When InPt₂Se₃ [P-3m1] is calculated with r2SCAN, the barycentre of the filled part of the Se 4p band referenced to the Fermi energy is -4.44 eV.
When a neutral Sn vacancy (6-fold site) in ZrCuSn [P31m] (27-atom cell, from the pure elements) is calculated with r²SCAN+SOC (remark: doubtful: it includes the strain energy of another functional's geometry), the formation enthalpy is 2.21 eV.
We ran PBEsol on HfZr2C3 [I4/mmm] and found that its mean density of states in a window of roughly ±0.4 eV centred on E_F is 0.152 states/eV per atom.
We ran r2SCAN on Zn₂PtSc [Fm-3m] and found that its average net Bader charge per Sc atom is 1.55 e, its average net Bader charge per Pt atom is -1.58 e and its average net Bader charge per Zn atom is 0.01 e.
When Ir₃VY₂ [R-3m] is calculated with r2SCAN, the N(E_F) with SOC is 0.59 per eV per atom and the cohesive energy per atom with spin-orbit coupling (SOC) is 6.21 eV atom⁻¹.
When the (110) surface of Sc3PdO [Cmcm] (9.5 Å film) is calculated with HSE06 (remark: doubtful: it includes the strain energy of another functional's geometry), the surface energy per unit area is 1.36 J m⁻².
We ran PET-OMat-S (machine-learned potential) on Cu₄AuHf [F-43m] ((001)-plane biaxial strain: +1%) (remark: without LO-TO splitting) and found that its highest optical phonon frequency at Γ is 327 cm-1.
When Sr3TaSb3O [Pnma] is calculated with AMSET without the carriers' screening of phonons (r²SCAN's bands fitted to HSE06's, with spin-orbit coupling), the Fröhlich scattering fraction for holes in the impurity-free crystal at 600 K is 97 %, the ratio of the maximum p-type power factor along the best axis to the worst-axis power factor at the same carrier concentration (AMSET, 600 K) is 11.6, the AMSET best-axis power factor S²σ at optimal hole doping at 600 K is 7.4 μW/(cm K²), the AMSET electrical conductivity at 600 K for a hole concentration of 10¹⁹ cm⁻³ is 9 S/cm and the AMSET-calculated mobility at 600 K for a hole concentration of 10¹⁹ cm⁻³ is 6 cm²/Vs.
We ran PBEsol on ordered In₀.₈Al₀.₂P [Imm2] and found that its formation enthalpy is -0.28 eV atom⁻¹.
We ran r²SCAN+rVV10 on Cs₂SnCl₆ (100) [Fm-3m] with a NaF (100) [Fm-3m] overlayer and found that its work of separation per unit area is 0.135 J m⁻², its minimum interfacial distance is 2.94 Å and its interfacial dipole is 0.131 eV.
We ran r2SCAN on PtPbSr₂O₆ [P2₁/c] and found that its V_zz at the Sr nucleus is -5.31 ×10²¹ V/m², its EFG asymmetry (Sr) is 0.25, its Sr NQCC (absolute value) is 39.2 MHz, its highest Sr NQR frequency is 6.49 MHz, its V_zz at the Pb nucleus is -3.61 ×10²¹ V/m² and its EFG asymmetry (Pb) is 0.42.
In experiments on AlCsF4 (Pnma), the volume is 17.42 Å³/atom (diffraction). We ran r2SCAN on γ-AlCsF₄ and found that its atomic volume is 17.5 Å^3/atom.